{"formula": "rhombohedral Al₄C₃", "case": "+2.4% axial strain along [0001] at fixed cross-section", "xc": "hybrid DFT (HSE06)", "calculated smallest direct gap [eV]": 2.934}
{"formula": "WMoS₄", "case": "sheet, biaxial strain ε∥ = +1%", "xc": "DFT (r2SCAN)", "calculated band gap [eV]": 1.51}
{"formula": "Ag3Rh", "sg": "P-6m2", "case": "on the lattice of Ru3Rh", "xc": "DFT (LDA)", "calculated band gap [eV]": 0.00}
{"formula": "δ-WC", "xc": "MACE-MPA-0 (machine-learned potential)", "volume [Å³ per atom]": 10.2, "experiment": "volume 10.38 Å³/atom (diffraction)"}
{"formula": "surface with HO–Si(O)(O)–Si–F dimers under +0.5% strain", "xc": "VASP (PBE, initial state)", "O 1s shift [eV]": -0.30, "Si 2p shift of the right atom [eV]": 0.62}
{"formula": "tetragonal zircon BiVO₄", "sg": "I4₁/amd", "xc": "DFT (r2SCAN)", "formation energy [eV per atom]": -2.12}
{"formula": "tetragonal Sc₅Tl₃", "sg": "I4/mcm", "xc": "DFT (r2SCAN)", "largest atomic moment [μB]": 0.17, "magnetisation [T]": 0.08, "size of the spin polarisation at Fermi level [%]": 71, "lead of parallel spins over the best other order [meV per magnetic atom]": 16}
{"formula": "sulvanite (Cu₃VS₄)", "xc": "DFT (r2SCAN)", "density [g/cm³]": 3.95, "energy above competing phases [meV/atom]": -124, "cohesive energy [eV/atom]": 4.24, "experiment": "density 4 g/cm³ (sulvanite, specific gravity, natural mineral)"}